Calculated properties

CaNiH3 (Pm-3m), compare: mixture by DFT-PBE -> volume in PBE 8.77 Å³ per atom, formation energy in PBE -0.461 eV per atom [experiment: volume 8.96 Å³/atom (diffraction)]